Simulation summary

[r²SCAN+rVV10] La6CoAs2 in Pmc21: closest La–Co contact distance = 2.79 Å, closest La–As contact distance = 3.16 Å
[PBEsol + spin-orbit coupling] Zr2HfN3 in No. 164: total e–ph coupling constant = 0.67, Σλ_ν/λ for the three lowest phonon branches (ν = 1–3) = 19 %, critical temperature for superconductivity = 7.5 K, superconducting critical temperature T_c (anisotropic calculation) = 8.0 K, McMillan T_c = 8.5 K, critical temperature T_c estimated with the Allen–Dynes equation = 8.8 K
[r²SCAN] inverse perovskite InTi3C: ΔH_f = -0.65 eV per atom
[r²SCAN] ZnBaBO3F in No. 174: unit-cell parameter a = 5.062 Å, lattice constant c = 4.294 Å, crystal density = 4.890 g cm⁻³, average nearest-neighbour interatomic distance = 1.770 Å [observed: a = 5.066 Å]